First-principles data

Task: estimate the r2SCAN+rVV10 result for C$_{14}$H$_{15}$IO$_{4}$S (space group P$\bar{1}$).
Answer: V$_{zz}$ at the S nucleus -20.0 ×10²¹ V/m², EFG asymmetry parameter η at the S site 0.22, magnitude of e²qQ/h at the S site 33.5 MHz, highest ν$_{NQR}$(S) 16.9 MHz, V$_{zz}$ at the I nucleus 107 ×10²¹ V/m² and EFG asymmetry parameter η at the I site 0.06

Q: What does r2SCAN give for Sr2Rh5Zn5 (space group Pmmm)?
A: The formation enthalpy is -0.4 eV per atom.

Task: estimate the r2SCAN result for Tc$_{3}$Pd (space group P6$_{3}$/mmc).
Answer: DOS(E$_{F}$) 0.39 per eV per atom

Task: estimate the r2SCAN+rVV10 with HSE06 band edges result for cubic C (110) on a trigonal GeO$_{2}$ (10$\bar{1}$1) substrate.
Answer: ΔE$_{v}$ (film relative to the substrate) 0.89 eV and ΔE$_{c}$ (film relative to the substrate) 0.76 eV

Task: estimate the r2SCAN result for Ruddlesden-Popper Sr$_{2}$HfO$_{4}$ (space group I4/mmm).
Answer: high-frequency relative permittivity 3.80, phonon contribution to the static permittivity 62.5, optical refractive index 1.95, birefringence 0.022, reflectivity below the band gap 0.103 and α$_{el}$ 12.3 Å³ per formula unit

Q: What does r2SCAN + spin-orbit coupling give for Mn6FePt (space group P4/mmm)?
A: The orbital magnetic moment of platinum with spins along c is 0.021 Bohr magnetons.

Experimentally, Na2Ta4O11 (R-3c) has a band gap of 4.1 eV (powder, UV-vis diffuse reflectance).
Q: What does HSEsol give for natrotantite (Na$_{2}$Ta$_{4}$O$_{11}$)?
A: The calculated band gap is 5.1 eV.

Task: estimate the r2SCAN result for YHfCu$_{4}$ (space group P4/mmm).
Answer: partial DOS of Y 4d states at E$_{F}$ per eV and Y atom 0.34, partial DOS of Hf 5d states at E$_{F}$ per eV and Hf atom 1.09 and partial DOS of Cu 3d states at E$_{F}$ per eV and Cu atom 0.071

Task: estimate the revPBE0 result for Li$_{2}$CrOF$_{5}$ (space group Cm).
Answer: maximum atom-resolved spin moment 1.407 Bohr magnetons

Task: estimate the r2SCAN+rVV10 result for cubic LaZn (100) grown on tetragonal CdGeAs$_{2}$ (100).
Answer: minimum distance across the interface d$_{min}$ 2.41 angstrom and interface dipole potential -0.986 eV

Task: estimate the HSE06 result for the (0 0 1) surface plane of ordered AlSb$_{0.5}$As$_{0.5}$ (space group P$\bar{4}$m2) (terminated by half a layer of Al, with Sb beneath, from the bulk band edges).
Answer: surface IP 5.4 eV

Q: What does r2SCAN+rVV10 give for PuBr3 (space group C2/m)?
A: The hole eff. mass (in-plane) is 6.6 m₀, the hole DOS mass m$_{dh}$ is 4.2 m₀, the valence band effective density of states N$_{v}$ at 300 K is 2.2e+20 cm⁻³, the separation of the two highest valence bands in the VBM spin channel is 0.03 eV and the absolute VBM↑–VBM↓ separation is 1.09 eV.

Task: estimate the r2SCAN result for CaMg$_{2}$Ag$_{2}$ (space group I4/mmm).
Answer: lowest optical phonon frequency at Γ (imaginary shown as negative) 81.80 cm⁻¹

Q: What does r2SCAN and r2SCAN+rVV10 give for BaAg2SiSe2S2 (space group C2) (remark: signs depend on the cell's orientation)?
A: The linear EO (Pockels) coefficient r$_{41}$ is 0.44 pm/V and the linear EO (Pockels) coefficient r$_{52}$ is 0.34 pm/V.

Q: What does r2SCAN give for Sr2GdCu2GaO7 (space group Ima2)?
A: The separation of the two highest valence bands in the VBM spin channel is 0.00 eV.

Task: estimate the HSE06 result for Sr$_{2}$MnFeO$_{6}$ (space group P4/mmm).
Answer: DOS within ~0.4 eV of E$_{F}$ 0.061 states/eV per atom, spin polarization near E$_{F}$ 87.98 % and maximum atom-resolved spin moment 3.585 Bohr magnetons

Task: estimate the r2SCAN result for Ta$_{2}$Mo$_{9}$ (space group C2/m).
Answer: C11 462 GPa, C12 156 GPa, C13 166 GPa, C22 472 GPa, C23 158 GPa and C33 463 GPa

Task: estimate the r2SCAN result for La$_{2}$Pd$_{4}$Ga$_{3}$ (space group Cmce).
Answer: interband ε$_{2}$ at 3 eV 12 and interband ε$_{2}$ at 5 eV 8.4

Task: estimate the HSE06 result for a missing Te atom in Ag$_{2}$InAlTe$_{4}$ (space group I$\bar{4}$).
Answer: (2+/0) defect level above the top of the valence band 0.40 eV, (2+/0) defect level below the bottom of the conduction band 1.12 eV, (0/-) defect level above the top of the valence band 1.20 eV, (0/-) defect level below the bottom of the conduction band 0.32 eV, (-/2-) defect level above the top of the valence band 1.22 eV and (-/2-) defect level below the bottom of the conduction band 0.30 eV

Task: estimate the r2SCAN result for ScHfIr$_{6}$ (space group P4/mmm).
Answer: unscreened free-carrier plasma energy ħω_p 5.95 eV, lowest plasmon excitation energy 13.76 eV, plasmonic figure of merit −ε′/ε″ at 633 nm 0.11, α$_{s}$ (opaque sample) 36 %, daylight transmittance of a 10 nm film 20 % and hyperbolic spectral bandwidth Δ(ħω) 0.00 eV

Task: estimate the r2SCAN result for a pair made of Si-site B and N-site C in β-trisilicon tetranitride (space group P6$_{3}$/m).
Answer: E$_{b}$ (energy released on pairing) for (B$_{\mathrm{Si}}$–C$_{\mathrm{N}}$)$^{+}$ formed from B$_{\mathrm{Si}}^{0}$ + C$_{\mathrm{N}}^{+}$ 1.14 eV, E$_{b}$ (energy released on pairing) for (B$_{\mathrm{Si}}$–C$_{\mathrm{N}}$)$^{0}$ formed from B$_{\mathrm{Si}}^{-}$ + C$_{\mathrm{N}}^{+}$ 0.92 eV, E$_{b}$ (energy released on pairing) for (B$_{\mathrm{Si}}$–C$_{\mathrm{N}}$)$^{-}$ formed from B$_{\mathrm{Si}}^{-}$ + C$_{\mathrm{N}}^{0}$ 0.30 eV and E$_{b}$ (energy released on pairing) for (B$_{\mathrm{Si}}$–C$_{\mathrm{N}}$)$^{2-}$ formed from B$_{\mathrm{Si}}^{-}$ + C$_{\mathrm{N}}^{-}$ -0.75 eV

Task: estimate the optB88-vdW result for MoPdCo$_{2}$Ge$_{2}$ (space group P4mm) (remark: doubtful: the average over energy may be far from the value at the Fermi level itself, and can even change the other way).
Answer: DOS within ~0.4 eV of E$_{F}$ 1.048 states/eV per atom

Q: What does LAK give for CdSnS2 (space group P4/mmm)?
A: The formation enthalpy is -0.5 eV per atom.

Q: What does r2SCAN+rVV10 give for SrGa$_{2}$Br$_{8}$ (space group C2/m)?
A: The electron density-of-states effective mass is 0.47 m₀, the conduction-band effective DOS at 300 K is 8e+18 cm⁻³, the gap to the next-higher conduction band is 0.57 eV, the hole effective mass is 4.3 m₀, the hole DOS mass m$_{dh}$ is 8.2 m₀ and the valence band effective density of states N$_{v}$ at 300 K is 5.8e+20 cm⁻³.

Task: estimate the r2SCAN result for Lu$_{2}$ZnO$_{4}$ (space group Fd$\bar{3}$m).
Answer: V$_{zz}$ at the Lu nucleus 0.80 ×10²¹ V/m², EFG asymmetry parameter η at the Lu site 0.00, magnitude of e²qQ/h at the Lu site 67.2 MHz, highest ν$_{NQR}$(Lu) 14.4 MHz, V$_{zz}$ at the Zn nucleus 0.00 ×10²¹ V/m² and V$_{zz}$ at the O nucleus 5.20 ×10²¹ V/m²

Q: What does r2SCAN+rVV10 give for SrCaMgSbP (space group Cmc2$_{1}$)?
A: The average Sr vibrational frequency ω$_{av}$ is 106 cm⁻¹, the average Ca vibrational frequency ω$_{av}$ is 170 cm⁻¹, the average Mg vibrational frequency ω$_{av}$ is 236 cm⁻¹, the average Sb vibrational frequency ω$_{av}$ is 107 cm⁻¹ and the average P vibrational frequency ω$_{av}$ is 222 cm⁻¹.

Q: What does r2SCAN give for the (0 0 1) surface plane of LaPd$_{2}$O$_{4}$ (space group I4$_{1}$/a) (terminated by half a layer of La, with 2 O beneath)?
A: The γ$_{surf}$ is 1.8 J/m².

Task: estimate the PET-OMat-S (machine-learned potential) result for Ba$_{5}$Ga$_{5}$Sn (space group P$\bar{6}$m2).
Answer: volume 32 Å3/atom

Task: estimate the r2SCAN+rVV10 result for GaScBa₂Se₅ (space group Cmc2₁) (for T = 300 K).
Answer: median heat-carrier MFP 23 nm, median group velocity of heat-carrying phonons 1.7 km s⁻¹ and median heat-carrier lifetime 12 ps

Task: estimate the r2SCAN+rVV10 result for CsTbCdTe3 (space group Cmcm) (at 300 K).
Answer: cubic anharmonicity of the forces at classical thermal amplitudes as a percentage of the harmonic term 22, percentage share of four-phonon interactions in the scattering of heat-conducting phonons 13 and Wigner coherence term as a percentage of total κ$_{L}$ 7

Task: estimate the r2SCAN+rVV10 result for the (1 1 0) surface plane of AcNbO$_{4}$ (space group P2$_{1}$/c).
Answer: surface IP 7.1 eV

Task: estimate the r2SCAN result for Sc$_{8}$Ti$_{10}$N$_{21}$ (space group Cm).
Answer: volumetric mass density 4.40 g/cm^3, energy above the lowest-energy combination of other phases 51 meV/atom, E$_{coh}$ per atom 6.47 eV per atom and N(E$_{F}$) 0.09 per eV per atom